First-principles data

- tritin tetroxide (No. 135): r2SCAN shear modulus μ 20.1 GPa, modulus of elasticity in tension 54.8 GPa, Poisson's ratio 0.36, calculated density 5.95 g/cm³, bulk modulus under hydrostatic loading 64.2 GPa, universal anisotropy index A^U 9.2
- X2 phase YSO: r2SCAN shear modulus μ 62.7 GPa, modulus of elasticity in tension 155 GPa, Poisson's ratio 0.24, calculated density 4.43 g/cm³, bulk modulus under hydrostatic loading 96.1 GPa, universal anisotropy index A^U 0.59; vs experiment: shear modulus = 47 GPa (X2, ceramic), Young's modulus = 123 GPa (X2, ceramic), Poisson's ratio = 0.31 (polycrystal, impulse excitation), density = 4.54 g/cm³, bulk modulus = 108 GPa (X2, ceramic)
- Sr2NiGe3 (No. 191): r2SCAN shear modulus μ 42 GPa, modulus of elasticity in tension 103 GPa
- Ca2YCu3O6 (No. 12): r2SCAN shear modulus μ 66 GPa, modulus of elasticity in tension 171 GPa
- Cs3OI (No. 194): r²SCAN+rVV10 shear modulus μ 7 GPa, modulus of elasticity in tension 18 GPa
- Tl2HgSiSe4 (No. 121): r²SCAN+rVV10 shear modulus μ 13.1 GPa, modulus of elasticity in tension 34.8 GPa, Poisson's ratio 0.32, calculated density 7.39 g/cm³, bulk modulus under hydrostatic loading 32.3 GPa, universal anisotropy index A^U 0.71; vs experiment: density = 7.39 g/cm³ (tetragonal, X-ray density)
- Rb2NpO4 (No. 139): r²SCAN+rVV10 shear modulus μ 26 GPa, modulus of elasticity in tension 70 GPa
- TlNiF6 (No. 148): r²SCAN+rVV10 shear modulus μ 23 GPa, modulus of elasticity in tension 60 GPa
- sodium orthoniobate (No. 12): r²SCAN+rVV10 shear modulus μ 53 GPa, modulus of elasticity in tension 129 GPa
- Sr3(BO3)P (No. 194): r2SCAN shear modulus μ 41 GPa, modulus of elasticity in tension 101 GPa
- MnFeTi(PO4)3 (No. 161): r²SCAN+U shear modulus μ 61.0 GPa, modulus of elasticity in tension 160 GPa, Poisson's ratio 0.31, calculated density 3.31 g/cm³, bulk modulus under hydrostatic loading 141 GPa, universal anisotropy index A^U 0.08
- Fe6GaGe (No. 123): r2SCAN shear modulus μ 40 GPa, modulus of elasticity in tension 111 GPa